We ran HSE06 on Cs₃Ba₂SbBr₄ in R3̄m and found that its calculated Eg is 1.69 eV.

We ran HSE06 on Sc₂InN₃ in P3̄m1 and found that its calculated Eg is 2.13 eV.

We ran HSEsol on AgBS2 in I-42d and found that its calculated Eg is 2.80 eV.

When CsTl4Sr2I9 in Cm is calculated with HSE06, the calculated Eg is 3.05 eV.

We ran r²SCANh on HfTi₂O₆ in P3̄1m and found that its calculated Eg is 4.01 eV.

We ran PBEsol on GaBAs₂ in R3m (+2.4% biaxial strain in the (0001) plane) and found that its calculated Eg is 0.18 eV.

As measured, unstrained KTaO3 (Pm-3m) has a band gap of 3.5 eV (powder, diffuse reflectance). We ran GW (G0W0@PBE) on cubic potassium metatantalate (-2.4% biaxial strain in the (001) plane) and found that its calculated Eg is 3.49 eV.

We ran r²SCAN+rVV10 on AlBr3 in C2/m and found that its calculated Eg is 4.14 eV.

When Ba5Ta4O15 (P-3m1) is measured, the band gap is 3.9 eV (layered perovskite type, powder). We ran HSE06 on hexagonal perovskite Ba₅Ta₄O₁₅ and found that its calculated Eg is 4.55 eV.

In the lab, Ba2ZrTiO6 (alloy, Pm-3m) at ambient pressure shows a band gap of 3.3 eV (diffuse reflectance). When Ba2ZrTiO6 in Pmm2 (at 3 GPa) is calculated with HSE03, the calculated Eg is 3.65 eV.

We ran G0W0 with spin-orbit coupling on thallium(I) orthosilicate in I4₁/a and found that its calculated Eg is 3.75 eV.

We ran r²SCAN+U on LiNiVF₇ in C2 and found that its calculated Eg is 0.85 eV.

We ran HSE06 on LiBe₂O₂F in Cmc2₁ and found that its calculated Eg is 8.50 eV.

Experimentally, AlPO4 (phase not stated) has an optical gap of 8.1 eV. We ran DD-r²SCANH on aluminium orthophosphate in P2₁ and found that its calculated Eg is 10.61 eV.

When antifluorite dipotassium selenide in Fm3̄m is calculated with GW (G0W0@PBE), the calculated Eg is 3.81 eV.

When KAu₃S₂ in R3̄m is calculated with HSE06, the calculated Eg is 3.81 eV.

We ran r²SCAN on CdMnIrO₆ in P3̄1c and found that its calculated Eg is 0.35 eV.

We ran WC on CrB-type calcium monosilicide (at 8 GPa) and found that its calculated Eg is 0.00 eV.

When Na3RbF4 in Cmmm is calculated with HSE06@PBE, the calculated Eg is 7.48 eV.

When Sr3LaSbTe3 in P4/mmm is calculated with r²SCAN+rVV10, the calculated Eg is 0.45 eV.

Experiment gives BiOI (P4/nmm) a band gap of 1.7 eV (tetragonal). We ran DD-r²SCANH with spin-orbit coupling on tetragonal BiOI in P4/nmm and found that its calculated Eg is 2.21 eV.

We ran GW (G0W0@PBE) on wurtzite MgS in P63mc and found that its calculated Eg is 5.08 eV.

When Ta₄Co₈Al₃Ag in I4/mmm is calculated with PBE, the calculated Eg is 0.00 eV.

We ran r²SCAN on BeZr₃N₄ in R3m and found that its calculated Eg is 0.00 eV.

We ran PW91 on ordered CuIn₀.₇₅Ga₀.₂₅O₂ in P3̄m1 (+1.5% biaxial strain in the (0001) plane) and found that its calculated Eg is 0.38 eV.

We ran HSE06 on Li₃ZnInSi₂ in Pmm2 and found that its calculated Eg is 0.20 eV.

We ran WC on ordered Sc₀.₅In₀.₅N in P4̄m2 (+2.4% uniaxial strain along [001]) and found that its calculated Eg is 1.17 eV.

We ran PBE on YRuSiF in P4/nmm and found that its calculated Eg is 0.00 eV.

When L12 ScAl3 in Pm-3m (-4.5% biaxial strain in the (110) plane) is calculated with LDA, the calculated Eg is 0.00 eV.

In the lab, NaSbS2 (C2/c) shows an optical gap of 1.73 eV (at room temperature, by diffuse reflectance, on a powder). We ran HSE06 on monoclinic sodium metathioantimonite and found that its calculated Eg is 1.56 eV.

When aluminum orthotantalate in I4₁md is calculated with GW (G0W0@r²SCAN), the calculated Eg is 4.94 eV.

In experiments on unstrained AuIn2 (Fm-3m), the band gap is 0 eV (a metal, no gap). When AuIn2 in Fm-3m (-0.8% biaxial strain in the (001) plane) is calculated with LDA, the calculated Eg is 0.00 eV.